When Pb4GeTe5 in I4 is calculated with HSE06, the theoretical band gap is 1.30 eV.
When IrGa in P63/mmc is calculated with r2SCAN+rVV10, the formation energy is -0.22 eV/atom. As measured, IrGa (Pm-3m) has a formation enthalpy of -86.6 kJ/mol (298 K, direct synthesis calorimetry).
When Ce3Ni2Sn7 in Cmmm is calculated with r2SCAN, the hydrostatic bulk modulus is 72.5 GPa.
When La4Pt7 in C222 is calculated with r2SCAN, the interband ε2 (3 eV) is 15 and the interband ε2 (5 eV) is 10.
We ran HSE06 on SnMn2AgCl8 in P2/m and found that its theoretical band gap is 0.44 eV.
When a film of tetragonal TaO2 (110) on orthorhombic Ag5SbS4 (110) is calculated with r2SCAN+rVV10, the shortest distance across is 2.37 Å and the interface dipole is -0.960 eV.
When AlAs0.8125P0.1875/Al0.4375Ga0.5625As on GaAs(110) is calculated with HSE06+SOC, the electron barrier from the first layer into the second is 0.346 eV, the hole barrier from the first layer into the second is -0.411 eV, the theoretical first layer's gap is 1.986 eV and the theoretical second layer's gap is 1.921 eV.
We ran r2SCAN+rVV10 with HSE06 band edges on cubic Rb2TeCl6 (100)/HfO2 (010) [Pbca] and found that its valence offset (film less substrate) is 0.387 eV and its conduction offset (film less substrate) is -2.55 eV.
When ordered Sn0.5Ge2.5N4 in Pm is calculated with PET-OMAD-S+D3(BJ) (machine-learned potential), the transverse speed of sound in a polycrystal is 3.353 km/s and the elastic Debye temperature is 477.3 K.
When amorphous hafnium yttrium tantalum oxide (Y/(Hf+Y+Ta) = 0.31, Ta/(Hf+Y+Ta) = 0.1) is calculated with r2SCAN+rVV10 (remark: a learned potential made the glass; this method failed its lab check; its conductivities tend to be low), the Allen-Feldman thermal conductivity at 300 K is 0.839 W/(m K) and the thermal diffusivity at 300 K is 0.337 mm²/s.
We ran r2SCAN+U on Ni2MgO4 in I4_1/a and found that its mean linear thermal expansion (1000 K) is 8.8 ppm/K and its mean linear thermal expansion (1300 K) is 9.0 ppm/K.
We ran a dielectric-dependent hybrid+SOC on the junction between LaAlxY1−xO3 (x = 0.25) and PbHfO3 on a (001) LaInO3 substrate (remark: this method failed a lab check: barrier for electrons) and found that its electron barrier from the first layer into the second is -2.934 eV.